GFN1-xTB (tight binding) gives hcp Ti (ε_[11$\bar{2}$0] = +1%, uniaxial) an average volume per atom of 18.4 Å3/atom. Measurements on unstrained Ti (P63/mmc) find a volume of 17.66 Å³/atom (diffraction).
r²SCAN gives BaCaTaN$_3$ (space group P2$_1$/c, No. 14) an average volume per atom of 17.9 Å3/atom.
r²SCAN gives V2MoP3 (space group R32) an average volume per atom of 13.7 Å3/atom.
r2SCAN+rVV10 predicts that Ge$_4$Se$_7$F$_2$ (space group C2, No. 5) has an average volume per atom of 26.1 Å3/atom.
GGA-PBEsol predicts that TaTiMo$_{10}$ (space group C2/m, No. 12) has an average volume per atom of 15.5 Å3/atom.
GGA-PBEsol predicts that Cu$_4$Zn$_2$SiGeSe$_4$Te$_4$ (space group Amm2, No. 38) has an average volume per atom of 23.7 Å3/atom.
r²SCAN predicts that Na$_2$CrTi$_2$S$_6$ (space group C2/m, No. 12) has an average volume per atom of 19.6 Å3/atom.
r²SCAN predicts that Nb$_2$IrGa$_3$ (space group P6$_3$/mmc, No. 194) has an average volume per atom of 15.3 Å3/atom.
r²SCAN predicts that YCmS$_3$ (space group Cmcm, No. 63) has an average volume per atom of 23.5 Å3/atom.
r2SCAN+U gives Cu$_2$Ta$_4$O$_{11}$ (space group R$\bar{3}$c, No. 167) an average volume per atom of 12.0 Å3/atom.
r2SCAN+D3(BJ) predicts that NbSnS$_2$Se$_2$ (space group P$\bar{6}$m2, No. 187) has an average volume per atom of 22.1 Å3/atom.
r2SCAN+rVV10 gives C3H3BrN2O3 (space group P21/m) an average volume per atom of 11.4 Å3/atom.
r2SCAN+rVV10 predicts that LiBeP (space group P6$_3$mc, No. 186) has an average volume per atom of 11.9 Å3/atom. Experiment gives LiBeP (P4/nmm) a volume of 13.15 Å³/atom (diffraction).
r²SCAN predicts that ZnS (space group P3m1, No. 156) (+2% biaxial strain parallel to (10$\bar{1}$0)) has an average volume per atom of 20.0 Å3/atom. Experiment gives unstrained ZnS (4-layer polytype, P63mc) a volume of 19.81 Å³/atom (diffraction).
LDA predicts that GeSi$_{13}$ (space group Cm, No. 8) (pressure: 1.5 GPa) has an average volume per atom of 19.4 Å3/atom.
PET-OMAD-S (machine-learned potential) predicts that Ba$_2$GeSe$_4$ (space group P2$_1$/m, No. 11) (+1% biaxial strain parallel to (100)) has an average volume per atom of 30.3 Å3/atom. Measurements on unstrained Ba2GeSe4 (P21/m) find a volume of 30.72 Å³/atom (diffraction).
HSE predicts that VMoF$_6$ (space group R$\bar{3}$, No. 148) (ε_[11$\bar{2}$0] = +1.5%, uniaxial) has an average volume per atom of 14.2 Å3/atom.
r²SCAN gives CeGdCu$_2$O$_2$S$_2$ (space group P4mm, No. 99) an average volume per atom of 15.9 Å3/atom.
SevenNet-l3i5 (machine-learned potential) gives Pb$_2$Hg$_3$Te$_5$ (space group I$\bar{4}$m2, No. 119) an average volume per atom of 41.6 Å3/atom.
r2SCAN+rVV10 predicts that Cs$_2$TlAsCl$_6$ (space group P2$_1$/c, No. 14) has an average volume per atom of 32.1 Å3/atom.
GGA-PBEsol predicts that Ta$_3$Nb$_2$Rh (space group P4/mmm, No. 123) (-0.75% biaxial strain parallel to (001)) has an average volume per atom of 16.8 Å3/atom.
r²SCAN predicts that Sr$_{15}$AcBiCr$_{15}$O$_{64}$ (space group P1, No. 1) has an average volume per atom of 14.0 Å3/atom.
r²SCAN gives TiAg$_3$ (space group P6$_3$/mmc, No. 194) (-2% biaxial strain parallel to (0001)) (remark: doubtful) an average volume per atom of 16.8 Å3/atom.
r2SCAN+rVV10 gives FeGaAl (space group I4mm, No. 107) (pressure: 2 GPa) an average volume per atom of 12.3 Å3/atom.
GGA-PBEsol gives RuAg (space group Pmma, No. 51) an average volume per atom of 15.1 Å3/atom.
r2SCAN+rVV10 gives KAgPaSe$_3$ (space group Cmcm, No. 63) an average volume per atom of 27.6 Å3/atom.
r2SCAN+rVV10 gives RuNb$_3$C$_2$N$_2$ (space group P3m1, No. 156) an average volume per atom of 11.1 Å3/atom.
GGA-PBEsol gives LuSiB (space group P$\bar{6}$m2, No. 187) an average volume per atom of 13.7 Å3/atom.
GGA-PBEsol predicts that Co$_2$AlSi$_2$ (space group P$\bar{3}$m1, No. 164) has an average volume per atom of 12.0 Å3/atom.
r²SCAN predicts that ZrCu$_2$As$_2$ (space group P$\bar{3}$m1, No. 164) has an average volume per atom of 17.1 Å3/atom.
GGA-PBEsol predicts that CsLiB$_2$C$_{14}$ (space group Amm2, No. 38) has an average volume per atom of 12.0 Å3/atom.
r2SCAN+U+rVV10 predicts that FeSn$_2$O$_2$Cl$_2$ (space group C2/m, No. 12) has an average volume per atom of 19.4 Å3/atom.